Simulation summary

Crystal; Symmetry; System; Method; Remark; Result; experimental value
LN-type ZnSnO3; -; -; hybrid DFT (HSE06); -; calculated bandgap energy 3.21 eV; band gap 3.4 eV
CrF4; Fdd2, orthorhombic; -; r2SCAN+rVV10; -; "crystal density 3.40 g/cm^3; energy relative to competing phases 101 meV per atom; cohesive energy Ec 4.09 eV atom⁻¹"; CrF4 (amorphous): density 2.89 g/cm³
LaMgO(BO3); P21/c, monoclinic; -; DFT (r2SCAN); -; calculated minimum direct band gap 5.46 eV; -
Rb2BiS2F; P-3m1, trigonal; -; r2SCAN+rVV10; -; net magnetization 0.00 μB per atom; -
La2ZnVO6; P21/c, monoclinic; -; r2SCAN+U; -; mean atomic volume 12.2 Å³ per atom; -
YIn; P4/mmm, tetragonal; -; DFT (r2SCAN); -; formation enthalpy -0.61 eV atom⁻¹; -
H2BrClO5; Cm, monoclinic; -; r2SCAN+D4; -; crystal density 2.52 g/cm^3; -
AlB2-type TiB2; P6/mmm, hexagonal; -; DFT (r2SCAN); -; "crystal density 4.52 g/cm^3; energy relative to competing phases -259 meV per atom; cohesive energy Ec 6.79 eV atom⁻¹; Fermi-level density of states 0.12 per eV per atom"; density 4.52 g/cm³ (AlB2 type, X-ray density), cohesive energy 435 kcal/mol (298 K)
K2HfTe3; P63/mcm, hexagonal; -; a learned potential, on a structure that the potential relaxed and DFT didn't; -; "volume of the MLFF-optimized structure without DFT optimization 34.74 Å³ per atom; E_f (MLIP energy and geometry, not DFT-relaxed) -1.146 eV atom⁻¹; ΔE_MLIP vs. competing phases (MLIP-relaxed, not DFT-relaxed) 13 meV per atom"; -
NaNbO3; R3c; -; DFT (r2SCAN); -; ε(0) 39.8; NaNbO3 (perovskite, Pbcm): static permittivity 350
KCrO2; R-3m; -; hybrid DFT (HSE06); -; calculated minimum direct band gap 4.97 eV; -
YTe; P-6m2, hexagonal; -; DFT-PBE; -; frequency of the lowest Γ-point optical mode (negative values denote imaginary frequencies) 156.2 cm^-1; -
TiNiGa; P63/mmc; -; DFT (r2SCAN); the magnetic order is undecided; net magnetization 0.19 μB per atom; -
HfV2Si3; Cmmm, orthorhombic; lattice parameters set to HfTi2Si3 values; LAK; -; electronic DOS in a window of about ±0.2 eV centered on the Fermi energy 0.651 states/eV per atom; -
PbMoO4; Cmcm, orthorhombic; -; DFT (r2SCAN); -; electron band mass 2.31 m_0; -
NSF; Cm, monoclinic; -; r2SCAN+D4; -; formation enthalpy -0.47 eV atom⁻¹; -
ordered Ge0.25Si0.75; P3m1, trigonal; (10-10)-plane biaxial strain: +2%, cell clamped out of plane; GFN1-xTB (tight binding); -; frequency of the lowest Γ-point optical mode (negative values denote imaginary frequencies) 82.57 cm^-1; -
GdO(OH); Pca21, orthorhombic; -; DFT (r2SCAN); -; "crystal density 7.01 g/cm^3; energy relative to competing phases 20 meV per atom; cohesive energy Ec 5.78 eV atom⁻¹"; -
SbTe2; C2/m; -; r2SCAN+rVV10; -; "crystal density 6.27 g/cm^3; energy relative to competing phases 41 meV per atom; cohesive energy Ec 2.67 eV atom⁻¹; Fermi-level density of states 0.33 per eV per atom"; -
MgPtSn; F-43m; -; DFT (r2SCAN); -; bulk modulus B 103 GPa; -
NaLaOS; P4/nmm, tetragonal; -; DFT (r2SCAN); -; high-frequency dielectric constant 4.52; -
YNi2RhPt2; Cmmm, orthorhombic; compare: mixture; RPBE against the same mixture; -; RPBE formation energy with respect to the mixture of competing phases 19 meV per atom; -
cubic Na2MoO4; -; biaxial ε∥ = +1.5%, (111) plane; DFT-PBE; without LO-TO splitting; highest-frequency Γ mode without LO–TO splitting 864 cm^-1; unstrained Na2MoO4 (cubic spinel, Fd-3m): highest zone-centre phonon 888 cm⁻¹ (powder, 300 K, Raman spectroscopy)
Li2Ca2O3; R-3m, rhombohedral; -; DD-r2SCANH; -; smallest vertical gap relative to the band gap Eg, both from DD-r2SCANH 0.56 eV; -
Y3AsS2; I4/mmm; -; DFT (r2SCAN); -; net magnetization 0.00 μB per atom; -
cubic RbPbCl3; -; -; r2SCAN+rVV10; -; mean atomic volume 35.4 Å³ per atom; -
MoCo3Ge4; R3; -; RPBE; -; "electronic DOS in a window of about ±0.2 eV centered on the Fermi energy 0.806 states/eV per atom; spin polarisation near the Fermi level -15.40 %; maximum local spin moment 0.321 μB"; -
FeAl(PO4)2; P1; -; r2SCAN+U; -; "largest site-resolved magnetic moment 3.85 μB; μ_0M_s 0.00 T; ferromagnetic stabilization energy relative to the lowest competing magnetic order -3.3 meV per magnetic atom"; -
Ti3V2Sn3; P63/mcm; -; DFT (r2SCAN); -; calculated bandgap energy 0.00 eV; -
TlCuO2; Cmcm; -; vdW-DF-cx; -; mean atomic volume 18.2 Å³ per atom; -
InTe; Fm-3m; -3% biaxial strain in the (111) plane; CHGNet 0.3.0 (machine-learned potential); -; mean atomic volume 31.0 Å³ per atom; unstrained InTe (Fm-3m): volume 29.22 Å³/atom (diffraction)
ordered ScMgCd1.5Zn0.5; P-4m2, tetragonal; -; DFT (r2SCAN); -; mean atomic volume 20.1 Å³ per atom; -